Calculated properties

1. C9H9BN6O3 (P63/m): r²SCAN+rVV10 shear modulus μ 5.0 GPa, elastic modulus 13.7 GPa, Poisson's ratio 0.36, mass density 1.62 g/cm³, bulk modulus under hydrostatic loading 15.2 GPa, universal elastic anisotropy index 27
2. Fe$_3$NiAs$_4$ (#6): r2SCAN stiffness matrix element C$_{46}$ -3.2 GPa
3. ordered Hf$_{0.5}$Zr$_{0.5}$O$_2$ (#88), electrons in the conduction band: HSE06 + spin-orbit coupling Seebeck coefficient (1e+18 cm⁻³ doping, 300 K) -491 uV/K, Seebeck coefficient (1e+19 cm⁻³ doping, 300 K) -296 uV/K, Seebeck coefficient (1e+20 cm⁻³ doping, 300 K) -124 uV/K, Seebeck coefficient (1e+21 cm⁻³ doping, 300 K) -82 uV/K
4. C$_{20}$H$_{12}$ClO$_2$PS (#2): r²SCAN+rVV10 calculated smallest direct gap 2.78 eV
5. Ba$_8$Au$_2$Ga (#8): r2SCAN net spin moment 0.0 μB per atom
6. Pd2Cu2Zn3 (C2/m): r2SCAN volume per atom 13 Å^3/atom
7. YPdPtSi$_2$ (#129): r2SCAN number of 3p electrons per silicon atom in filled states 2.9, occupied Si 3p band center relative to the Fermi level -3.99 eV
8. Ag$_3$AuZn$_2$O$_8$ (#2), at the lattice parameters of Ag$_3$AuCd$_2$O$_8$: HSE06 calculated min. direct gap 2.416 eV
9. Sc$_2$Pt$_2$Zn (#127): r2SCAN optical dielectric constant (real part, 633 nm) -3.9, ε″(633 nm) 17
10. Ag$_2$CdSiTeS$_3$ (#8): r²SCAN + spin-orbit coupling (remark: The undoped crystal's own electrons and holes change the coefficient by 10 μV/K or more up to 10¹⁸ per cm³ at 900 K, and the second set's often at heavier doping and lower temperature too. Those values hang on the gap, and on giving electrons and holes the same relaxation time. r2SCAN usually makes a gap too narrow. HSE06 gives these bands a gap of 1.49 eV) intrinsic charge-carrier density (n$_i$, 600 K) 3.4e+15 cm⁻³, intrinsic charge-carrier density (n$_i$, 900 K) 1.4e+17 cm⁻³
11. calcite-type aluminium orthoborate: r2SCAN compression modulus 227 GPa [measured: bulk modulus = 207.2 GPa (synchrotron powder XRD in a diamond anvil cell at room temperature)]
12. ZrW3O8 (P1): rSCAN (remark: doubtful: it includes the strain energy of another functional's geometry) energy relative to the composition-weighted average of ZrO$_2$ and WO$_2$ in their P21/c forms 78.49 meV atom⁻¹